DFT results

formula; symmetry; system; theory; remark; result; measured
CrFeB2; Pmc21; -; r²SCAN; -; "reflectance at 450 nm 52 %; reflectance at 550 nm 54 %; reflectance at 633 nm 55 %; reflectance at 650 nm 55 %"; -
CaCu5Ge2; Immm; -; r²SCAN; -; formation energy per atom -0.16 eV atom⁻¹; -
ScInO₂; P6₃/mmc; -; PBEsol; -; frequency of the lowest Γ-point optical mode (negative values denote imaginary frequencies) -60.22 cm-1; -
LaSc₂In₃; P4/mmm; -; r²SCAN; -; atomic volume 25.0 Å3/atom; -
S (sulphur); C2/c; 8 GPa; PBEsol0; -; theoretical energy gap 3.22 eV; S (Fddd) at ambient pressure: band gap 2.5 eV
TbRu₃B₂; P6/mmm; -; r²SCAN; 4f moments left out; magnetization M 0.00 μB/atom; -
K2TiF5; Pnma; -; HSE06; -; theoretical energy gap 3.25 eV; -
MgSnAsP; Cc; -; r²SCAN+rVV10; -; bulk modulus B 59 GPa; -
ZrPd₂Sn; P6₃/mmc; -; PBEsol; -; "frequency of the lowest Γ-point optical mode (negative values denote imaginary frequencies) 64.21 cm-1; phonon resistivity ρph perpendicular to c at T = 300 K 31.61 μΩ-cm; phonon-limited electrical resistivity ρc at 300 K 98.23 μΩ-cm; electron-phonon coupling parameter 0.554; electron mean free path at 300 K 4.948 nm"; ZrPd2Sn (I4/mmm): electron–phonon coupling constant 0.49 (by McMillan's formula, inverted McMillan formula from Tc and the Debye temperature)
CuMg₃O₄; R-3m; -; r²SCAN; -; "average DOS within approximately ±0.2 eV of the Fermi level 0.518 states/eV per atom; spin polarisation near the Fermi level -100 %; largest local magnetic moment (spin contribution) 0.645 Bohr magnetons"; -
BaSm₂Se₄; Pnma; -; r²SCAN+rVV10 and r²SCAN; -; "electron polaron coupling constant α 1.63; electron polaron binding energy 40 meV; electron effective mass including polaronic renormalisation 0.69 m_0; Fröhlich α (holes) 2.16; h⁺ polaron binding energy 54 meV; average longitudinal optical (LO) phonon energy 24 meV"; -
Bi₂Ge₃O₉; P6₃/m; -; r²SCAN0; -; "orientation-averaged shear modulus G 36.7 GPa; isotropic Young's modulus 88.1 GPa; aggregate Poisson's ratio 0.199; elastic modulus C11 114 GPa; elastic modulus C12 12.6 GPa; elastic modulus C13 28.5 GPa"; -